compound & space group & system & functional & remark & result & lab value \\
\hline
CsNdF4 & P4/mmm & - & r2SCAN & - & VB1–VB2 splitting 0.13 eV & - \\
InAl4AsSb4 & #160 & - & HSE06 & - & frequency of the lowest Γ-point optical mode (negative values denote imaginary frequencies) 36.49 cm-1 & - \\
TmMoO4F & C2/m & O on F's site, in the growth that favours it most & r2SCAN with HSE06 band edges & - & defect formation energy with E_F halfway between the VBM and CBM 1.95 eV & - \\
YScAgZn & #216 & - & r2SCAN & - & Y 4d orbital occupancy per atom 2.5; occupied Y 4d band center relative to the Fermi level -1.91 eV; Sc 3d orbital occupancy per atom 1.8; occupied Sc 3d band center relative to the Fermi level -1.52 eV; Ag 4d orbital occupancy per atom 9.7; occupied Ag 4d band center relative to the Fermi level -5.29 eV & - \\
Mg8B5N10I & Imma & Li on Mg's site, site 8i at 0.2 0.25 0.03 & r2SCAN with HSE06 band edges & further charges may be stable & ε(0/1-) − E_v 1.14 eV; E_c − ε(0/1-) 2.79 eV & - \\
vanadium aluminum carbide MAX phase & - & - & MS2 & - & K_0 185 GPa & bulk modulus 152 GPa (polycrystal, ultrasonic speeds of sound) \\
GaAlSb2 & #115 & mobile electrons & HSE06+SOC & - & max. power factor/τ (Seebeck magnitude ≥ 100 μV/K, T = 300 K) 3.4 ×10¹⁰ W/(m K² s); max. power factor/τ (Seebeck magnitude ≥ 100 μV/K, T = 600 K) 17 ×10¹⁰ W/(m K² s); max. power factor/τ (Seebeck magnitude ≥ 100 μV/K, T = 900 K) 66 ×10¹⁰ W/(m K² s) & - \\
C4H10N12O8 & C2/c & - & r2SCAN+SOC & - & valence-band spin splitting 0.00 meV; valence-band linear Rashba/Dresselhaus spin-splitting coefficient 0.00 eV Å; conduction-electron spin splitting 0.00 meV; spin-splitting parameter α of the conduction band 0.00 eV Å & - \\
Fm-3m CrN (100) on an I4_1/amd TaBO4 (100) substrate & - & - & r2SCAN+rVV10 with HSE06 band edges & - & valence band offset ΔE_v (positive if lower in TaBO4) 2.87 eV; conduction band offset ΔE_c (positive if lower in TaBO4) -0.80 eV & - \\
rock-salt vanadium carbide (100) & #225 & slab: large & the study of adsorption in HSE06 (starting from r2SCAN's structures) & - & ΔE_O* (HSE06) 0.71 eV & - \\
NbCuGe & #129 & - & r2SCAN, from the optical spectrum & - & Drude plasma frequency 2.54 eV & - \\
ScNiRu2B & #123 & - & r2SCAN & - & ħω_p 4.12 eV; Fermi velocity v_F (rms) 3.78 ×10⁵ m/s; ρ_0λ product 12.7 ×10⁻¹⁶ Ω m²; ħω_p,min 2.60 eV; maximum plasma frequency 4.69 eV; ρλ product along the best axis 10.1 ×10⁻¹⁶ Ω m² & - \\
GaAl3P3Sb & Cm & -3% uniaxial strain along [010] & PBEsol & doubtful: differences from other cells or methods may come from unequal k-meshes, smearings or other settings & frequency of the lowest Γ-point optical mode (negative values denote imaginary frequencies) 52.09 cm-1 & - \\
CoNi & #187 & double counting: fixed, bands: pbesol, kelvin: 600 & PBEsol+DMFT at 600 K with a fixed double counting & - & magnetic-ion share of the DMFT DOS at the gap edge where that share is smaller (0 if gapless or if a wide band sets the gap) 0.00 % & - \\
dizirconium carbide (Zr2C) & #164 & - & SevenNet-l3i5 (machine-learned potential) & - & mean atomic volume 18 Å^3/atom & - \\
Sn3S2Se2Te2 & #164 & ordered P3m1 structure with 17% unlike-atom pairs & r2SCAN+D3(BJ) & - & ΔH_f -0.3 eV per atom & - \\
Ba2AgCuSe2F2 & #115 & - & r2SCAN & - & VB1–VB2 splitting 0.00 eV & - \\
MgHfRh2 & P4/mmm & - & r2SCAN & - & electric field gradient V_zz at Mg 0.02 ×10²¹ V/m²; electric field gradient V_zz at Hf 6.34 ×10²¹ V/m²; (V_xx − V_yy)/V_zz at the Hf site 0.00; absolute value of the nuclear quadrupole coupling constant of hafnium 517 MHz; highest-frequency Hf NQR line 111 MHz; electric field gradient V_zz at Rh -5.24 ×10²¹ V/m² & - \\
TlNbOBr4 & C2 & - & r2SCAN and r2SCAN+rVV10 & - & highest infrared-active longitudinal optical mode frequency 785 cm-1 & - \\
aragonite calcium carbonate & #62 & Ca vacancy (V_Ca) & r2SCAN with HSE06 band edges & further charges may be stable & ε(1-/2-) − E_v 2.21 eV; E_c − ε(1-/2-) 4.01 eV & - \\
K2ThBr6 & #14 & - & HSE06 & - & computed lowest direct bandgap 5.57 eV; computed electronic band gap E_g with SOC included 5.46 eV; computed minimum direct band gap with spin-orbit coupling 5.47 eV & - \\
BaSr4O5 & #12 & mobile holes (h⁺) & HSE06+SOC & - & thermoelectric power (TEP) at 900 K with doping of 1e+18 per cubic centimetre 866 μV K⁻¹; thermoelectric power (TEP) at 900 K with doping of 1e+19 per cubic centimetre 668 μV K⁻¹; thermoelectric power (TEP) at 900 K with doping of 1e+20 per cubic centimetre 470 μV K⁻¹; thermoelectric power (TEP) at 900 K with doping of 1e+21 per cubic centimetre 274 μV K⁻¹ & - \\
Y2Co2IrB6 & #65 & - & r2SCAN & - & CIELAB lightness 79; CIELAB a* (+ red, − green) -2; CIELAB b* 2; chroma in the CIE L*a*b* colour space 3 & - \\
CaPbAl4O8 & Imm2 & neutral Al vacancy, Al-rich & r2SCAN & - & formation enthalpy 11.4 eV & - \\
ZrTaNb2 & #225 & - & r2SCAN & - & ε″ (interband, 0.5 eV) 65; ε″ (interband, 0.75 eV) 29; ε″ (interband, 1 eV) 22; ε″ (interband, 1.25 eV) 19; ε″ (interband, 1.5 eV) 12; ε″ (interband, 2 eV) 7.2 & - \\
Cs3GdSb2O6 & #164 & - & r2SCAN & - & average vibrational frequency of the cesium atoms 73 cm-1; average vibrational frequency of the gadolinium atoms 127 cm-1; average vibrational frequency of the antimony atoms 177 cm-1; average vibrational frequency of the oxygen atoms 350 cm-1 & - \\
Ga7P5Sb2 & R3m & - & HSE06 & - & computed E_gap 0.5 eV & - \\
La2YMg3Ir2Pt & #38 & - & r2SCAN & - & electric field gradient V_zz at La 3.02 ×10²¹ V/m²; absolute value of the nuclear quadrupole coupling constant of lanthanum 15.0 MHz; highest-frequency La NQR line 3.21 MHz; electric field gradient V_zz at Y -3.11 ×10²¹ V/m²; (V_xx − V_yy)/V_zz at the Y site 0.71 & - \\
PbAmI4 & C2/m & - & r2SCAN+rVV10 & - & E above hull 7 meV/atom; E_coh per atom 3.10 eV per atom; ρ_calc 6.23 g/cm3; E_form (SOC) -1.088 eV per atom & - \\
LiCuGa2SeS3 & #1 & - & HSEsol & - & mean atomic volume 20 Å^3/atom & - \\
Hf3InP & #63 & - & r2SCAN & - & average atomic basin volume of hafnium from Bader analysis 17.6 Å^3; average atomic basin volume of indium from Bader analysis 28.6 Å^3; average atomic basin volume of phosphorus from Bader analysis 22.1 Å^3 & - \\
Cs2KUF8 & #119 & - & r2SCAN+U & - & mean atomic volume 21 Å^3/atom & - \\